Calculated properties

Formula	Space group	Functional	Result	lab value
C12H8O14Sr2	P-1	r2SCAN+rVV10	C45 -9.1 GPa; C46 3.1 GPa; C56 1.6 GPa	-
Ta3Ru4Al	P4/mmm	DFT-r2SCAN	C11 436 GPa; C12 150 GPa; C13 184 GPa; C33 364 GPa; C44 102 GPa; C66 109 GPa	-
La3PdPt2Sn3	P-62m	DFT-r2SCAN	C11 144 GPa; C12 58.3 GPa; C13 76.7 GPa; C33 154 GPa; C44 48.2 GPa	-
La4GeSeS2	No. 10	r2SCAN+rVV10	C44 61.8 GPa; C55 61.5 GPa; C66 45.0 GPa; C15 -25.8 GPa; C25 23.8 GPa; C35 0.0 GPa	-
AgCu4Sc	No. 216	DFT-r2SCAN	C11 195 GPa; C12 100 GPa; C44 54.4 GPa	-
Al4Pd3Mn	No. 123	DFT-r2SCAN	C11 187 GPa; C12 114 GPa; C13 127 GPa; C33 174 GPa; C44 97.9 GPa; C66 93.4 GPa	-
CsCl-type ZnAu	-	DFT-r2SCAN	C11 144 GPa; C12 133 GPa; C44 52.6 GPa	C11 = 147.4 GPa (single crystal, experiment), C12 = 126.3 GPa (single crystal, ultrasonic pulse echo), C44 = 54.52 GPa (single crystal, ultrasonic pulse echo)
Ti2Mg	No. 63	DFT-r2SCAN	C44 60.6 GPa; C55 28.5 GPa; C66 20.5 GPa	-
C6H18ClN3O7S	No. 159	r2SCAN+rVV10	C11 56.2 GPa; C12 28.6 GPa; C13 17.6 GPa; C33 47.0 GPa; C44 14.4 GPa; C15 3.6 GPa	-
C14H10CuN6O4	No. 9	r2SCAN+rVV10	C11 30.2 GPa; C12 18.5 GPa; C13 17.3 GPa; C22 24.6 GPa; C23 16.3 GPa; C33 27.3 GPa	-
GaPdRuSc	No. 216	DFT-r2SCAN	C11 254 GPa; C12 125 GPa; C44 84.3 GPa	-
In3Tl2I5	No. 12	r2SCAN+rVV10	C46 -7.6 GPa	-
Ir3La6O	No. 36	DFT-r2SCAN	C44 12.8 GPa; C55 11.1 GPa; C66 3.1 GPa	-
Au2AgIrBa8	No. 10	DFT-r2SCAN	C11 22.7 GPa; C12 11.4 GPa; C13 17.8 GPa; C22 28.9 GPa; C23 15.7 GPa	-
Bi2TaTi8	No. 12	DFT-r2SCAN	C44 48.4 GPa; C55 52.8 GPa; C66 56.9 GPa; C15 -5.8 GPa; C25 18.1 GPa; C35 -10.9 GPa	-
MgV2O2F6	P1	r2SCAN+U	C11 67.8 GPa; C12 20.7 GPa; C13 22.0 GPa; C22 93.5 GPa; C23 19.8 GPa; C33 54.0 GPa	-
Sn2BaO3	No. 74	DFT-r2SCAN	C11 76.2 GPa; C12 35.6 GPa; C13 33.4 GPa; C22 80.6 GPa; C23 23.8 GPa; C33 32.1 GPa	-
Au2RhCa8	No. 12	DFT-r2SCAN	C11 27.8 GPa; C12 23.2 GPa; C13 19.5 GPa; C22 43.6 GPa; C23 18.7 GPa; C33 30.8 GPa	-
Au4TiHf	No. 123	DFT-r2SCAN	C11 178 GPa; C12 164 GPa; C13 122 GPa; C33 298 GPa; C44 72.2 GPa; C66 108 GPa	-
C7H6Cl2O3S	No. 2	r2SCAN+rVV10	C24 -7.0 GPa; C25 -3.8 GPa; C26 1.2 GPa; C34 -4.0 GPa; C35 -1.7 GPa; C36 3.5 GPa	-
La12Co7Al	R-3	DFT-r2SCAN	C15 5.7 GPa	-
Zr6GeP2	No. 189	DFT-r2SCAN	C11 242 GPa; C12 99.4 GPa; C13 85.6 GPa; C33 224 GPa; C44 86.7 GPa	-
K2(H6TeO6)(SeO4) (potassium selenate tellurate)	No. 15	DFT-r2SCAN	C44 19.1 GPa; C55 20.5 GPa; C66 6.2 GPa; C15 -3.3 GPa; C25 6.9 GPa; C35 4.1 GPa	-
BaAgIn2Ge	I4mm	DFT-r2SCAN	C11 73.4 GPa; C12 39.8 GPa; C13 34.5 GPa; C33 90.5 GPa; C44 32.9 GPa; C66 29.1 GPa	-